DFT results

When ordered RbO3I0.5Br0.5 in R3m, rhombohedral is calculated with HSE06, the calculated electronic band gap is 4.29 eV.
We ran r2SCAN on TcV6Si in Pm-3, cubic and found that its crystallographic density Dx is 6.80 g/cm³, its energy above the convex hull of competing phases is 57 meV per atom, its atomisation energy per atom is 5.22 eV per atom and its total DOS at the Fermi energy is 0.69 per eV per atom.
Measurements on bulk LaAlO3 (amorphous) find a band gap of 5.6 eV. We ran HSE06@PBE on the (100) surface of LaAlO3 in I4/mcm (8.1 Å film) and found that its calculated electronic band gap is 5.53 eV.
When SnRu6GdB2 in P4/mmm, tetragonal is calculated with PBE, the atomic volume is 14.6 Å³ per atom.
We ran r2SCAN on PaH2 in R-3m, rhombohedral and found that its shear modulus is 8.7 GPa and its Young's modulus E is 25.4 GPa.
We ran r2SCAN+U on K2Mn3V2O10H2 in C2/m, monoclinic and found that its maximum local magnetic moment is 4.18 μ_B, its spontaneous magnetization is 0.00 T and its ferromagnetic stabilization energy relative to the lowest competing magnetic order is -40 meV per magnetic atom.
When layered CoLiO2 in R-3m, rhombohedral (at 10 gigapascals) is calculated with PBEsol, the effective mass of electrons is 1.58 mₑ.
We ran PBE on Ta3Os5B2 in P4/mbm and found that its crystallographic density Dx is 18.32 g/cm³, its energy above the convex hull of competing phases is -30 meV per atom, its atomisation energy per atom is 8.31 eV per atom and its total DOS at the Fermi energy is 0.20 per eV per atom.
When MgLi2S2 in P3m1, trigonal is calculated with HSE06, the calculated direct gap Eg^dir is 4.21 eV, the crystallographic density Dx is 1.93 g/cm³ and the energy above the convex hull of competing phases is 58 meV per atom.
We ran r2SCAN+rVV10 on Zr2BSb in P63/mmc and found that its crystallographic density Dx is 6.86 g/cm³, its energy above the convex hull of competing phases is 176 meV per atom, its atomisation energy per atom is 6.02 eV per atom and its total DOS at the Fermi energy is 0.46 per eV per atom.
When SnPbO2 in Cmc21 is calculated with rev-vdW-DF2, the calculated electronic band gap is 1.46 eV.
We ran PBE on ordered AlP0.5As0.5 in R-3m, rhombohedral and found that its D(E) averaged from about 0.2 eV below to about 0.2 eV above EF is 0.312 states/eV per atom and its average vF is 7.143 10⁵ m/s.
When Ag3Cs2Se2Cl in R-3m, rhombohedral is calculated with PBE, the crystallographic density Dx is 4.20 g/cm³, the energy above the convex hull of competing phases is 32 meV per atom and the atomisation energy per atom is 2.79 eV per atom.
As measured, unstrained OsSi (cubic, P213) has a band gap of 0.34 eV. We ran PBEsol on OsSi in P2_13, cubic (keeping the CoSi lattice) and found that its calculated lowest direct bandgap is 0.286 eV.
We ran HSE06@PBE on a 2D sheet of BiSbTe3 (double layer, interlayer rotation 180°, Te–Te eclipsed across the interface) and found that its calculated lowest direct bandgap is 1.151 eV.
We ran MACE-MPA-0 (machine-learned potential) on Ta3Ru2Ga in P4/mmm (remark: without LO-TO splitting) and found that its highest-frequency Γ mode without LO–TO splitting is 178 cm^-1.
We ran PBEsol with the coupling to phonons on Sc2YS3 in P6_3/mmc, hexagonal and found that its Sommerfeld coefficient is 11.27 mJ/(mol K²).
We ran PBE on Zr4Ni5Sn4 in P-43m and found that its atomic volume is 18.3 Å³ per atom.
When W4VTi in P4/mmm, tetragonal is calculated with phonons alone in r2SCAN, at 300 K, the electronic mean free path ℓ at T = 300 K calculated with r²SCAN is 9.5 nm.
When CaK2F4 in I4/mmm, tetragonal is calculated with r2SCAN, the lowest zone-centre optic mode frequency (negative when imaginary) is -38.84 cm^-1.
When SnSe, doped with 10^19.9 cm⁻³ Na, grown at 700 °C with anion share 1 is calculated with HSE (33% exact exchange) defect energies in mass action, the log10 p (cm^-3) is 20.05 and the supersaturation of the dopant is -0.0579 eV.
When BaGeO3 in Amm2 is calculated with PBEsol (remark: doubtful), the static dielectric constant is 14.6.
We ran mBJ on As substituting for Se in trigonal Se in P3121 (1 in 27) and found that its calculated energy gap between occupied and unoccupied states is 0.000 eV.
When Ge7Si3 in R3m is calculated with PET-OMat-S (machine-learned potential), the lowest zone-centre optic mode frequency (negative when imaginary) is 49.05 cm^-1.
We ran r2SCAN+rVV10 on CdKAs in P4/nmm, tetragonal and found that its crystallographic density Dx is 4.65 g/cm³, its energy above the convex hull of competing phases is -116 meV per atom and its atomisation energy per atom is 2.33 eV per atom.
We ran r2SCAN on Al2Ga4ZnTi3 in Cmmm, orthorhombic and found that its E_f is -0.45 eV per atom.
In the lab, Cu (Fm-3m) at ambient pressure shows a volume of 11.49 Å³/atom (180 K, diffraction). We ran PET-OMAD-S (machine-learned potential) on Cu in Fm-3m, cubic (at 4.5 gigapascals) and found that its atomic volume is 11.0 Å³ per atom.
We ran r2SCAN+rVV10 on NaLaRhH6 in F-43m and found that its calculated electronic band gap is 0.00 eV.
We ran PBE+D3(BJ) on InGaNSb in R3m and found that its calculated electronic band gap is 0.00 eV.
As measured, unstrained ZrC (Fm-3m) has a resistivity of 63.4 μΩ cm (293 K). As measured, unstrained ZrC (cubic, Fm-3m) has a resistivity of 70 μΩ cm. We ran r2SCAN on B1 ZrC (+3% isotropic strain within the (001) plane) and found that its lowest zone-centre optic mode frequency (negative when imaginary) is 313.5 cm^-1, its e-ph resistivity at 300 K (I ∥ ab) is 25.15 micro-ohm cm, its phonon-limited resistivity along the c axis at 300 K is 21.66 micro-ohm cm, its electron-phonon coupling strength λ is 0.238 and its mean free path of electrons at 300 K is 16.02 nm.
We ran r2SCAN on GaCo4Nb2Ge in P4/mmm, tetragonal and found that its crystallographic density Dx is 8.97 g/cm³, its energy above the convex hull of competing phases is 67 meV per atom, its atomisation energy per atom is 5.11 eV per atom and its total DOS at the Fermi energy is 0.20 per eV per atom.
When Ba3AsI3 in Pmmm, orthorhombic is calculated with r2SCAN, the atomic volume is 46.8 Å³ per atom.